DFT results

| crystal | space group | case | functional | remark | atomic volume [A^3/atom] | observed |
|---|---|---|---|---|---|---|
| AgLa<sub>2</sub>Zn<sub>3</sub> | Fmmm | - | r2SCAN meta-GGA | - | 23.1 | - |
| As<sub>2</sub>BaCuSn | C2/m | - | r²SCAN+rVV10 | - | 25.0 | - |
| Mg<sub>5</sub>Pd<sub>3</sub> | P-62m | - | r2SCAN meta-GGA | - | 17.2 | - |
| Co<sub>2</sub>O<sub>7</sub>Sc<sub>2</sub> | I4<sub>1</sub>/a | - | r²SCAN+U | - | 9.7 | - |
| CoLaO<sub>3</sub> | P2<sub>1</sub>/m | - | r2SCAN meta-GGA | - | 12.8 | CoLaO3 (Pm-3m): volume 11.15 Å³/atom (diffraction) |
| B2 InRh | - | - | BEEF-vdW | - | 17.2 | volume 16.32 Å³/atom (diffraction) |
| S<sub>5</sub>TeZn<sub>6</sub> | Cm | +2% uniaxial strain along [010] | r2SCAN meta-GGA | - | 21.1 | - |
| AgAuTi<sub>4</sub>Zr<sub>6</sub> | I4/mmm | - | PET-MAD-S 1.6 (machine-learned potential) | - | 20.3 | - |
| Se<sub>2</sub>Ta | C2/m | - | r²SCAN+rVV10 | - | 22.1 | Se2Ta (P63/mmc): volume 21.67 Å³/atom (diffraction) |
| Ruddlesden–Popper K3Cd2F7 | I4/mmm | - | PET-MAD-S 1.6 (machine-learned potential) | - | 17.5 | - |
| ILaNa<sub>2</sub>O<sub>6</sub> | R-3 | +2% biaxial strain in the (11-20) plane | r²SCAN+rVV10 | - | 14.0 | - |
| Ca2PdAu3Al2 | P3m1 | - | DFT (PBEsol) | - | 19.8 | - |
| NbRu<sub>2</sub>Ta<sub>3</sub>W<sub>2</sub> | Pmm2 | - | DFT (PBEsol) | - | 16.0 | - |
| CrNaS<sub>4</sub>Sn | Pm | - | r2SCAN meta-GGA | - | 22.1 | - |
| GaInSe<sub>3</sub> | C2/m | - | r²SCAN+rVV10 | - | 26.4 | - |
| Ba<sub>8</sub>I<sub>4</sub>PSb<sub>3</sub> | R-3m | - | r²SCAN+rVV10 | - | 43.9 | - |
| AgGe<sub>2</sub>Hf | P4/nmm | - | r2SCAN meta-GGA | - | 17.7 | - |
| Al<sub>3</sub>FeZr<sub>2</sub> | P6<sub>3</sub>/mmc | - | r2SCAN meta-GGA | - | 17.0 | - |
| GeSSe<sub>2</sub>Sn<sub>2</sub> | Cm | - | PET-MAD-S 1.6 (machine-learned potential) | doubtful: it relaxed to a cell whose proportions differ from the given one's by over 8% | 26.1 | - |
| Pt3SSe2Te3 | P3m1 | +1% uniaxial strain along [1-100] | r²SCAN+D3(BJ) | - | 22.3 | - |
| Ba<sub>8</sub>PtRh<sub>2</sub> | C2/m | - | r²SCAN+rVV10 | - | 46.3 | - |
| Al<sub>3</sub>Cu<sub>3</sub>MoNb | Pmm2 | - | MACE-MPA-0 (machine-learned potential) | - | 14.7 | - |
| GaAl3O6 | Pna21 | - | r2SCAN meta-GGA | - | 9.2 | - |
| BaMg<sub>11</sub>Zn | C2/m | - | r2SCAN meta-GGA | - | 24.4 | - |
| B<sub>2</sub>Bi<sub>5</sub>Ga<sub>3</sub> | I-4m2 | - | r²SCAN+SOC | - | 27.6 | - |
| alpha-IrNa<sub>2</sub>O<sub>3</sub> | - | - | r2SCAN meta-GGA | - | 11.3 | - |
| Nb<sub>2</sub>SnZr | P4<sub>2</sub>/mmc | - | r2SCAN meta-GGA | - | 19.8 | - |
| half-Heusler MgPtSb | F-43m | - | PET-OMAD-S (machine-learned potential) | - | 20.6 | - |
| CoO<sub>6</sub>WY | Pna2<sub>1</sub> | - | r2SCAN meta-GGA | - | 11.0 | - |
| AlCrGe | P3<sub>2</sub>12 | - | r2SCAN meta-GGA | - | 14.7 | - |
| TmPtSi | Pnma | - | r2SCAN meta-GGA | - | 17.9 | - |
| Ca<sub>3</sub>Cr<sub>2</sub>O<sub>14</sub>Si<sub>4</sub> | C2/c | - | r2SCAN meta-GGA | - | 11.5 | - |